Simulation summary

We ran r2SCAN+rVV10+SOC on Hf-site K in HfNi2Si2 (I4/mmm, tetragonal) (substituted fraction x = 1/5) and found that its density of states within about 0.4 eV of the Fermi level is 0.563 states/eV per atom.
When an atomically thin sheet of Hf2NbTe6 is calculated with LDA, the density of states within about 0.4 eV of the Fermi level is 0.511 states/eV per atom.
When Ru-site Pt (site 1 of 2) in Ru3Rh2CoAl6 (C2/m, monoclinic) (substituted fraction x = 1/6) is calculated with SOGGA, the density of states within about 0.4 eV of the Fermi level is 0.304 states/eV per atom.
When CrPt3 (I4/mmm, tetragonal) (two-up, two-down spin sequence) is calculated with AM05, the density of states within about 0.4 eV of the Fermi level is 1.093 states/eV per atom, the largest spin moment on one atom is 2.264 μB and the energy relative to the parallel start is -35.61 meV per Cr atom. As measured, CrPt3 (Pm-3m) has an ordered moment of 2.88 μB (for Cr, polarized neutron diffraction).
When Pt5In (C2/m, monoclinic) is calculated with r2SCAN-L, the density of states within about 0.4 eV of the Fermi level is 0.929 states/eV per atom.
When ordered Ta0.5Nb0.5Rh2Al3 (I4/mmm, tetragonal) is calculated with LDA, the density of states within about 0.4 eV of the Fermi level is 0.363 states/eV per atom.
When Y3ZrIr2Rh2 (P4/mmm, tetragonal) (4/4 SL) is calculated with LDA (remark: doubtful: differences from other cells or methods may come from unequal k-meshes, smearings or other settings), the density of states within about 0.4 eV of the Fermi level is 0.497 states/eV per atom.
When NbSn2Se6 (C2/m, monoclinic) is calculated with r2SCAN-L, the density of states within about 0.4 eV of the Fermi level is 0.311 states/eV per atom.
When ordered Ta0.5Nb0.5PtSi (Pmn21, orthorhombic) is calculated with r²SCAN, the density of states within about 0.4 eV of the Fermi level is 0.502 states/eV per atom and the energy of mixing from NbPtSi and TaPtSi in the Pnma structure is -1.961 meV/atom.
We ran GGA-PBEsol on Ca2Y3TiO8 (Cm, monoclinic) and found that its density of states within about 0.4 eV of the Fermi level is 0.161 states/eV per atom.
We ran vdW-DF on Fe2InB2 (Cmmm, orthorhombic) and found that its density of states within about 0.4 eV of the Fermi level is 0.439 states/eV per atom and its largest spin moment on one atom is 1.196 μB.
We ran r²SCAN on Y-site Bi in YB6 (Pm-3m, cubic) (substituted fraction x = 1/8) and found that its density of states within about 0.4 eV of the Fermi level is 0.178 states/eV per atom.